Experimental results

NdVO4 (zircon, I41/amd, 24 atoms per cell) | lab-measured | unit cell volume 345.7 Å³
Gd2O2S (La2O3 type, P-3m1, Z = 1) | lab-measured | unit cell volume 85.59 Å³
CdDy2S4 (spinel, Fd-3m, Z = 8) | lab-measured | unit cell volume 1428 Å³
Mn6Ni16P7 (Fm-3m, 116 atoms per cell, diffraction) | lab-measured | unit cell volume 1342 Å³
C6H3N5 (P21/c, Z = 4, 100 K, diffraction) | lab-measured | unit cell volume 637.7 Å³
K2CoCl4 (Pna21, Z = 12, diffraction) | lab-measured | unit cell volume 2418 Å³
Mo3C2 (η (hexagonal), P63/mmc, Z = 2, quenched from melt, 40 at.% total C, X-ray diffraction) | lab-measured | unit cell volume 116.1 Å³
Yb4Al23Ni6 (C2/m, Z = 2, diffraction) | lab-measured | unit cell volume 1079 Å³
B (tetragonal, 50 atoms per cell, P42/nnm, 50 atoms per cell) | lab-measured | unit cell volume 387.3 Å³
Ni6Si2B (Fe2P type (C22), P-62m, 9 atoms per cell) | lab-measured | unit cell volume 92.8 Å³
DyH3(CO2)3 (R3m, hexagonal axes, Z = 3, powder X-ray diffraction) | lab-measured | unit cell volume 371.6 Å³
EuCuP (P63/mmc, 6 atoms per cell) | lab-measured | unit cell volume 120.7 Å³
HoSi2Ru2 (I4/mmm, 10 atoms per cell, diffraction) | lab-measured | unit cell volume 163.7 Å³
CuCo2O4 (spinel, Fd-3m, 56 atoms per cell) | lab-measured | unit cell volume 522.4 Å³
K2ZrSi3O9 (P63/m, 30 atoms per cell, diffraction) | lab-measured | unit cell volume 424.2 Å³
MoNiP (Fe2P type, P-62m, Z = 3, 298 K, powder X-ray diffraction) | lab-measured | unit cell volume 109 Å³